Calculated properties

TaVNi6 in No. 25, +2.4% isotropic strain within the (010) plane
functional: SOGGA
density of states within about 0.2 eV of the Fermi level: 0.757 states/eV per atom
energy relative to the unstrained cell: 17.63 meV/atom
mean in-plane stress, positive in tension: 10.28 GPa

ZrPt2SSe5 in No. 156, under uniaxial strain of +2.25% in the [0001] direction
functional: LDA+SOC
density of states within about 0.2 eV of the Fermi level: 0.144 states/eV per atom

Li5Si in P-62m
functional: LDA
density of states within about 0.2 eV of the Fermi level: 0.316 states/eV per atom

PtNiGe2Si2 in No. 166
functional: PBEsol
density of states within about 0.2 eV of the Fermi level: 0.336 states/eV per atom

PtAs in No. 194, (10-10) face, 10.1 Å thin film
functional: EV93
remark: doubtful
density of states within about 0.2 eV of the Fermi level: 0.566 states/eV per atom

VO2 in No. 194
functional: r²SCAN+D3(BJ)+SOC
density of states within about 0.2 eV of the Fermi level: 0.412 states/eV per atom
largest spin moment on one atom: 0.794 μB
largest orbital moment on one atom, in size: 0.014 μB

NbMoO4 in I-4m2, (100) surface, 6.0 Å film
functional: HSE12s+SOC
density of states within about 0.2 eV of the Fermi level: 0.198 states/eV per atom

Mo2Au in No. 139, under 20 GPa
functional: PBEsol
density of states within about 0.2 eV of the Fermi level: 0.697 states/eV per atom
mean Fermi velocity: 5.836 10⁵ m/s

SrPd2SnP in I4mm
functional: HSE06
density of states within about 0.2 eV of the Fermi level: 0.304 states/eV per atom

MoPt5Cu4 in No. 123, +2% isotropic strain within the (001) plane
functional: LDA
density of states within about 0.2 eV of the Fermi level: 0.789 states/eV per atom

HfV3Ga2N2 in No. 156
functional: HSE06
density of states within about 0.2 eV of the Fermi level: 0.436 states/eV per atom

BaIrGe in No. 198, (001) face, 6.7 Å thin film
functional: r2SCAN
density of states within about 0.2 eV of the Fermi level: 0.417 states/eV per atom

ScPd6Sb in P4/mmm, +2.4% biaxial strain in the (100) plane
functional: BLYP
density of states within about 0.2 eV of the Fermi level: 0.382 states/eV per atom

AgCu2In5 in No. 8, -2.4% isotropic strain within the (001) plane
functional: r²SCAN+SOC
remark: doubtful: the k-mesh, or the interpolation on it, may be too coarse
density of states within about 0.2 eV of the Fermi level: 0.324 states/eV per atom

Ca4La4IrRu in No. 139, -0.5% isotropic strain within the (001) plane
functional: mBEEF
density of states within about 0.2 eV of the Fermi level: 0.821 states/eV per atom

ZnN in F-43m, on the lattice of CoN
functional: r2SCAN
density of states within about 0.2 eV of the Fermi level: 0.593 states/eV per atom
mean Fermi velocity: 5.584 10⁵ m/s

NbV2C2 in R-3m
functional: OFR2
density of states within about 0.2 eV of the Fermi level: 0.511 states/eV per atom

HfSi in No. 194
functional: r2SCAN
density of states within about 0.2 eV of the Fermi level: 0.149 states/eV per atom
energy relative to the Pnma structure: 648.0 meV/atom

HfIrIn5 in No. 123
functional: WC
density of states within about 0.2 eV of the Fermi level: 0.451 states/eV per atom

WAs in I41md
functional: r2SCAN
density of states within about 0.2 eV of the Fermi level: 0.591 states/eV per atom
mean Fermi velocity: 4.293 10⁵ m/s

Ti3NbAl4 in No. 12
functional: PBEsol
density of states within about 0.2 eV of the Fermi level: 0.746 states/eV per atom
shear modulus (Hill average): 73.28 GPa
Young's modulus (Hill average): 185.0 GPa
Poisson's ratio (Hill average): 0.262
longitudinal speed of sound in a polycrystal: 7.110 km/s
transverse speed of sound in a polycrystal: 4.037 km/s

CuAuSn in No. 139, under uniaxial strain of +4.5% in the [110] direction
functional: AM05
density of states within about 0.2 eV of the Fermi level: 0.305 states/eV per atom
uniaxial stress, positive in tension: 2.891 GPa

Ba2In7Sn in No. 115, under uniaxial strain of -1.5% in the [110] direction
functional: r2SCAN
remark: doubtful
density of states within about 0.2 eV of the Fermi level: 0.255 states/eV per atom

Fe4O5 in No. 87
functional: PBEsol
density of states within about 0.2 eV of the Fermi level: 0.848 states/eV per atom
spin polarisation near the Fermi level: -8.58 %
largest spin moment on one atom: 3.624 μB

YAl2Si2 in C2/m
functional: LDA (VWN)
density of states within about 0.2 eV of the Fermi level: 0.580 states/eV per atom

D03 Fe3Ge, under uniaxial strain of +2.4% in the [111] direction
functional: WC
density of states within about 0.2 eV of the Fermi level: 0.846 states/eV per atom
mean Fermi velocity: 3.347 10⁵ m/s
spin polarisation near the Fermi level: -29.98 %
largest spin moment on one atom: 2.537 μB
experimental value: unstrained Fe3Ge (Pm-3m): ordered moment = 2.2 μB (for Fe, magnetization and Mossbauer spectroscopy)

HfAuCuIn in No. 216
functional: PBEsol
density of states within about 0.2 eV of the Fermi level: 0.330 states/eV per atom
mean Fermi velocity: 7.169 10⁵ m/s
shear modulus (Hill average): 35.68 GPa
Young's modulus (Hill average): 98.82 GPa
elastic constant C11: 161.5 GPa
elastic constant C12: 133.3 GPa

MnFe2In3 in No. 123
functional: PBEsol
remark: not the ground state
density of states within about 0.2 eV of the Fermi level: 1.087 states/eV per atom
spin polarisation near the Fermi level: -57.91 %
largest spin moment on one atom: 3.068 μB
orbital moment of the most magnetic element: 0.019 μB
shear modulus (Hill average): 41.35 GPa
Young's modulus (Hill average): 109.2 GPa

CoPtCuAl5 in No. 99
functional: PBEsol
density of states within about 0.2 eV of the Fermi level: 0.439 states/eV per atom
spin polarisation near the Fermi level: 9.49 %
largest spin moment on one atom: 0.206 μB

Ba2GaO4 in No. 139
functional: r2SCAN
density of states within about 0.2 eV of the Fermi level: 1.263 states/eV per atom

BaYPt4 in No. 216
functional: LDA (VWN)
density of states within about 0.2 eV of the Fermi level: 0.726 states/eV per atom

Nb2Co3Al in P4/mmm, +4.5% biaxial strain in the (110) plane
functional: LDA
density of states within about 0.2 eV of the Fermi level: 0.935 states/eV per atom